{"formula": "cubic ScSe(100)/rhombohedral ZnCO3(10-14)", "xc": "r2SCAN+rVV10", "shortest nearest-neighbor distance across the interface [Å]": 2.10, "interface dipole potential [eV]": -0.551}
{"formula": "Pb2OF2", "sg": "P42/nmc", "case": "using the Sn2OF2 cell parameters", "xc": "PBEsol", "hole effective mass m_h* harmonically averaged over directions [m0]": 1.670}
{"formula": "amorphous tantalum-oxygen (28.6 at.% Ta and 71.4 at.% O)", "case": "In at the Ta position (InTa), site-to-site average", "xc": "r2SCAN", "remark": "the same calculation in HSE06 failed its lab check; a learned potential made the glass", "(0/−) CTL above the VBM [eV]": 1.44, "(−/2−) CTL above the VBM [eV]": 0.71, "(2−/3−) CTL above the VBM [eV]": 3.91, "(3−/4−) CTL above the VBM [eV]": 3.23, "(0/2−) CTL above the VBM [eV]": 1.07, "(2−/4−) CTL above the VBM [eV]": 3.57}
{"formula": "Ta2CrRu5B2", "sg": "P4/mbm", "xc": "r2SCAN", "Cr quadrupolar coupling magnitude [MHz]": 6.13, "highest nuclear quadrupole resonance frequency of chromium [MHz]": 3.07, "V_zz(B) [×10²¹ V/m²]": -0.17, "η_Q(B)": 0.95, "B quadrupolar coupling magnitude [MHz]": 0.172, "highest nuclear quadrupole resonance frequency of boron [MHz]": 0.098}
{"formula": "Li3Tl3MgBr8", "sg": "R-3m", "xc": "r2SCAN+rVV10", "average QTAIM charge of Li [e]": 0.91, "average QTAIM charge of Tl [e]": 0.67, "average QTAIM charge of Mg [e]": 1.72, "average QTAIM charge of Br [e]": -0.81}
{"formula": "Mg2La3YO8", "sg": "Amm2", "xc": "MACE-MPA-0 (machine-learned potential)", "lowest zone-center optical phonon frequency (negative if imaginary) [cm⁻¹]": -173.7}
{"formula": "titanium dioxide", "sg": "Fd-3m", "xc": "HSE06+BSE", "binding energy E_b of the lowest-energy direct exciton [eV]": 1.030, "lowest optically allowed excitonic transition energy [eV]": 3.914, "index of refraction n at a wavelength of 589 nm accounting for electron-hole attraction": 1.967, "experiment": "TiO2 (anatase, I41/amd): refractive index 2.5 (visible light, approximate average value); TiO2 (rutile, P42/mnm): exciton binding energy 4 meV (1.6 K, approximate, 1s exciton peak below main edge, wavelength-modulated optical absorption)"}
{"formula": "K3Br2ClF6", "sg": "C2/m", "xc": "PBEsol", "highest Γ-point phonon frequency of the simulation cell [cm⁻¹]": 460.4, "mixing enthalpy with respect to C2/m KClF2 and C2/m KBrF2 [meV/atom]": 1.071}
{"formula": "MgRuCl6", "sg": "P-31m", "xc": "r2SCAN+rVV10", "magnetic moment [Bohr magnetons per atom]": 0.00}
{"formula": "aluminum antimonide", "sg": "P42/mnm", "xc": "AM05", "volume [Å³/atom]": 31.3, "experiment": "AlSb (F-43m): volume 28.86 Å³/atom (diffraction)"}
{"formula": "Y4SnGe2", "sg": "I-42d", "xc": "r2SCAN", "volume [Å³/atom]": 26.1}
{"formula": "Rb2LaUTe4", "sg": "P2/m", "xc": "r2SCAN+rVV10", "theoretical electronic band gap [eV]": 0.37}
{"formula": "ferroelectric lithium niobate", "sg": "R3c", "case": "Zr at the Li position (ZrLi)", "xc": "HSE06", "ZPL position for hole capture by a center of charge +2 [eV]": 4.06, "relaxation energy for hole capture in charge state +2 [eV]": 0.52, "average phonon energy for hole capture in charge state +2 [meV]": 87, "Huang–Rhys factor S (lower bound, hole capture, q = +2)": 5.9, "classical barrier for nonradiative hole capture in charge state +2 [eV]": 6.05, "peak photon energy emitted if hole capture by the +2 charge state is radiative [eV]": 3.54}
{"formula": "KCeAgTe4", "sg": "Pmmn", "xc": "r2SCAN+rVV10", "magnitude of the spin contribution to the cerium magnetic moment in the presence of SOC [Bohr magnetons]": 0.95}
{"formula": "ordered BeZn2Se2S0.5Te0.5", "sg": "P1", "xc": "PBEsol", "remark": "without LO-TO splitting", "highest phonon wavenumber at q = 0 (without LO–TO splitting) [cm⁻¹]": 476}
{"formula": "C8H16N2O3", "sg": "P-1", "xc": "r2SCAN+rVV10", "single-crystal elastic constant C45 [GPa]": -2.2, "single-crystal elastic constant C46 [GPa]": -0.4, "single-crystal elastic constant C56 [GPa]": -0.5}
{"formula": "Rh3PdIn4", "sg": "R-3m", "case": "(10-11) surface, ending in half a plane of Pd over In", "xc": "r2SCAN", "outward displacement of the outermost Pd atoms relative to the slab centre [Å]": -0.35}
{"formula": "LaTaN2Te", "sg": "P4mm", "xc": "PBEsol", "lowest zone-center optical phonon frequency (negative if imaginary) [cm⁻¹]": 82.54}
{"formula": "a-Ge–As–Te–Se (13 at.% Ge, 42 at.% As, 25 at.% Te and 20 at.% Se)", "xc": "r2SCAN+rVV10", "remark": "a learned potential made the glass", "high-frequency relative permittivity (ε_∞)": 12.5, "static dielectric constant": 18.5}
{"formula": "Al7BN8", "sg": "Cm", "case": "Cr at the Al position (CrAl), at (0.34, 0.24, 0.17) on the 4b Wyckoff position", "xc": "DD-RSH-CAM", "ZPL position for hole capture by a center of charge -1 [eV]": 3.83, "relaxation energy for hole capture in charge state -1 [eV]": 0.91, "average phonon energy for hole capture in charge state -1 [meV]": 86, "Huang–Rhys factor S (lower bound, hole capture, q = -1)": 10.6, "classical barrier for nonradiative hole capture in charge state -1 [eV]": 2.32, "peak photon energy emitted if hole capture by the -1 charge state is radiative [eV]": 2.91}
{"formula": "Bi2Sn2Se5", "sg": "P-3m1", "xc": "r2SCAN+rVV10 shifted to the HSE06 gap", "real part of the refractive index at 589 nm with the electric field perpendicular to c": 5.36, "index of refraction along c at a wavelength of 589 nm": 6.21}
{"formula": "CsRbTe", "sg": "P4/nmm", "xc": "PBEsol", "remark": "without LO-TO splitting", "highest phonon wavenumber at q = 0 (without LO–TO splitting) [cm⁻¹]": 82}
{"formula": "Sr2AuO3", "sg": "Immm", "xc": "r2SCAN", "ω_p [eV]": 3.34, "square root of the mean-square Fermi velocity [×10⁵ m/s]": 9.78, "product of resistivity and mean free path [×10⁻¹⁶ Ω m²]": 43.0, "lowest plasma frequency ω_p [eV]": 0.08, "max. plasma freq. [eV]": 5.78, "best-axis ρλ [×10⁻¹⁶ Ω m²]": 14.4}
{"formula": "ZrTaFeAl3", "sg": "R3m", "xc": "r2SCAN", "E_f [eV per atom]": -0.42}
{"formula": "MgZnIn4Se8", "sg": "R3m", "xc": "MACE-MPA-0 (machine-learned potential)", "volume [Å³/atom]": 26.3}
{"formula": "Sc4IrGe8", "sg": "Pmm2", "xc": "r2SCAN", "reflectivity at 450 nm [%]": 53, "reflectivity at 550 nm [%]": 53, "reflectivity at 633 nm [%]": 54, "reflectivity at 650 nm [%]": 54}
{"formula": "La5Zn3", "sg": "I4/mcm", "xc": "r2SCAN", "volume [Å³/atom]": 28.6}
{"formula": "LuSc3O6", "sg": "I212121", "xc": "r2SCAN", "volume [Å³/atom]": 12.4}
{"formula": "SrLaInO4", "sg": "Pca21", "case": "missing O atom (VO), Wyckoff position 4a (0.03, 0.46, 0.78)", "xc": "HSE06", "remark": "further charges may be stable", "(2+/+) CTL above the VBM [eV]": 2.54, "(2+/+) CTL below the CBM [eV]": 1.77, "(+/0) CTL above the VBM [eV]": 2.74, "(+/0) CTL below the CBM [eV]": 1.57}
{"formula": "BeAs2", "sg": "C2/c", "case": "self-localized electron", "xc": "r2SCAN", "remark": "no self-trapped carrier was found", "stabilisation energy of the self-trapped state [eV]": 0.00}
{"formula": "titanium disulfide", "sg": "Pca21", "case": "using the HfS2 cell parameters", "xc": "r2SCAN", "lowest zone-center optical phonon frequency (negative if imaginary) [cm⁻¹]": -38.92}
{"formula": "cobalt oxyfluoride", "sg": "P41212", "xc": "r2SCAN", "remark": "not the ground state", "volume [Å³/atom]": 9.7}